| crystal | symmetry | system | method | result | expt. |
|---|---|---|---|---|---|
| HfTi3Se | Pnma | - | r2SCAN | magnetic moment per atom 0.00 μB per atom | - |
| tetragonal Co2ErB2 | I4/mmm | - | r2SCAN | lightness (L*) 74; a* value 1; CIE 1976 b* coordinate 7; colour coordinate C* (CIELAB) 7 | - |
| ErCoGa | Pnma | - | r2SCAN | mean atomic volume 17.5 Å^3/atom | volume = 17.64 Å³/atom (diffraction) |
| V2O5 | C2/m | Ti on V's site, in equilibrium with the phases into which the crystal would decompose | r2SCAN+rVV10 with HSE06 band edges | formation energy at the VBM for charge state +2 -0.71 eV; formation energy at the VBM for charge state 0 2.11 eV; formation energy at the VBM for charge state -1 3.32 eV | - |
| orthorhombic VPaKO4 | Imma | - | r2SCAN+U | electron effective mass for density of states calculations 16 m_0; N_c at room temperature 1.5e+21 per cm³; E(next same-spin CB) − E(lowest CB) 0.09 eV; hole effective mass m_h* 32 m_0; hole density-of-states effective mass 21 m_0; 300 K effective density of valence-band states N_V 2.3e+21 per cm³ | - |
| rhombohedral Hf2V2C3 | R3m | - | PBEsol+DMFT | calculated E_g 0.00 eV | - |
| rhombohedral AlNb3As6O24 | R3 | - | HSE06 | calculated E_g 4.88 eV | - |
| triclinic AgTe2Se4 | P-1 | (010)-oriented surface, outermost layer half a plane of Te, subsurface Se | r2SCAN+rVV10 | direction-averaged surface stress (tensile positive) 0.6 N/m | - |